DFT results

orthorhombic VCuZn (Cmme, orthorhombic); DFT-r2SCAN; cohesive energy per atom 3.36 eV atom⁻¹; density of states at the Fermi level 0.59 per eV per atom; bare Sommerfeld coefficient 4.20 mJ/(mol K²); density ρ 7.78 g cm⁻³
tetragonal Co₈Pd (I4/mmm, tetragonal); DFT-r2SCAN; cohesive energy per atom 4.62 eV atom⁻¹; density of states at the Fermi level 0.69 per eV per atom; bare Sommerfeld coefficient 14.67 mJ/(mol K²); density ρ 9.38 g cm⁻³
orthorhombic CaSb₂ (Pnma, orthorhombic); r2SCAN+rVV10; cohesive energy per atom 3.33 eV atom⁻¹; density of states at the Fermi level 0.17 per eV per atom; bare Sommerfeld coefficient 1.20 mJ/(mol K²); density ρ 5.43 g cm⁻³; DFT+SOC formation energy -0.729 eV atom⁻¹; vs experimental value: CaSb2 (P21/m): Sommerfeld coefficient 1.779 mJ/(mol K²) (from 0.55 to 4 K, by heat capacity, on a single crystal)
In9Ga2Bi (P4/mmm); DFT-r2SCAN; cohesive energy per atom 2.40 eV atom⁻¹; density of states at the Fermi level 0.45 per eV per atom; bare Sommerfeld coefficient 12.8 mJ/(mol K²); density ρ 7.46 g cm⁻³; DFT+SOC formation energy 0.059 eV atom⁻¹
monoclinic Co₂In₉ (P2₁/c, monoclinic); DFT-r2SCAN; cohesive energy per atom 2.79 eV atom⁻¹; density of states at the Fermi level 0.36 per eV per atom; bare Sommerfeld coefficient 9.2 mJ/(mol K²); density ρ 8.24 g cm⁻³
BaCa (Pmma); DFT-r2SCAN; cohesive energy per atom 2.08 eV atom⁻¹; density of states at the Fermi level 0.73 per eV per atom; bare Sommerfeld coefficient 3.46 mJ/(mol K²); density ρ 2.70 g cm⁻³
monoclinic Nb₃Mn₈Zn (Cm, monoclinic); DFT-r2SCAN; cohesive energy per atom 3.84 eV atom⁻¹; density of states at the Fermi level 0.72 per eV per atom; bare Sommerfeld coefficient 20.5 mJ/(mol K²); density ρ 7.52 g cm⁻³
orthorhombic Cr₆CoRh₅ (Immm, orthorhombic); DFT-r2SCAN; cohesive energy per atom 4.48 eV atom⁻¹; density of states at the Fermi level 1.07 per eV per atom; bare Sommerfeld coefficient 30.1 mJ/(mol K²); density ρ 9.18 g cm⁻³